Computed values

| compound | space group | case | method | remark | mean atomic volume [Å³ per atom] | lab value |
|---|---|---|---|---|---|---|
| Ba2OsBiO6 | R-3 | +0.75% uniaxial strain along [1-100] | DFT (PBEsol) | not the ground state | 15 | - |
| Ca2C3 | Pnnm | - | DFT (PBEsol) | - | 17 | - |
| Cd3HgMn2Te6 | P3m1 | - | DFT (PBEsol) | not the ground state | 33 | - |
| GeKO5W | C2/c | - | r2SCAN+U | - | 14 | - |
| MgAgAs-type AuScSn | - | P = 2 GPa | HSE06 hybrid DFT | - | 22 | AuScSn (F-43m) at ambient pressure: volume = 22.04 Å³/atom (diffraction) |
| Ba2Co3F10 | C2/m | - | r2SCAN+U | - | 14 | - |
| Cs2F6Si | Fm-3m | - | PET-MAD-S 1.6+D3(BJ) (machine-learned potential) | - | 19 | volume = 19.52 Å³/atom (diffraction) |
| CdMg2Se5Zn2 | Imm2 | - | r2SCAN+rVV10 | - | 25 | - |
| C2TiZr2 | Immm | - | r2SCAN meta-GGA | - | 14 | - |
| CLu3 | Immm | - | DFT (PBEsol) | - | 22 | - |
| chalcopyrite MgN2Si | I-42d | (001) plane strained biaxially by +1% | vdW-DF2 | - | 11 | - |
| thortveitite-type Ge2In2O7 | C2/m | without spin polarization | r2SCAN meta-GGA | - | 13 | Ge2In2O7 (C2/m): volume = 12.73 Å³/atom (300 K, diffraction) |
| AgTaZr | P4/nmm | - | EAM (force field) | - | 20 | - |
| 2H-CSi | - | from an initial WZ structure | WC | - | 11 | volume = 10.34 Å³/atom (diffraction) |
| Ba7BiCu2 | Cmc21 | - | r2SCAN+rVV10 | - | 45 | - |
| GeCd2Zn3O6 | R3 | - | PET-OMat-S (machine-learned potential) | - | 14 | - |
| ZnGe2O5 | C2/c | - | SevenNet-0 (machine-learned potential) | - | 12 | - |
| Ti5Ru | P63/mmc | - | r2SCAN meta-GGA | - | 17 | - |
| MgHgCd2S4 | I-42m | - | r2SCAN+rVV10 | - | 24 | - |
| Br5NaOs | C2/c | - | r2SCAN+rVV10 | - | 28 | - |
| InPuOTe2 | P4/nmm | - | r2SCAN+rVV10 | - | 26 | - |
| CsMnPaSe3 | Cmcm | - | r2SCAN+rVV10 | - | 30 | - |
| NiPdSc3 | P21/m | - | r2SCAN meta-GGA | - | 19 | - |
| IrNiZr | P21/m | - | PET-OMat-S (machine-learned potential) | - | 16 | - |
| SiTe | P-3m1 | - | r2SCAN+rVV10 | - | 26 | - |
| CuLa2O6Rh | R-3 | - | r2SCAN meta-GGA | - | 12 | - |
| CScTeY | P63mc | - | DFT-LDA | - | 19 | - |
| CeCl8Cs2 | C2/m | - | r2SCAN+rVV10 | - | 34 | - |
| SrAgPdSi2 | I-4m2 | - | r2SCAN+SOC | - | 19 | - |
| half-Heusler AsIrTi | - | (001) plane strained biaxially by +1% | r2SCAN meta-GGA | - | 17 | - |
| Bi3Ca2Sr3 | P63/mcm | - | r2SCAN+rVV10 | - | 35 | - |
| Mg5O6Zn | P-3m1 | P = 5 GPa | DFT (PBEsol) | - | 9 | - |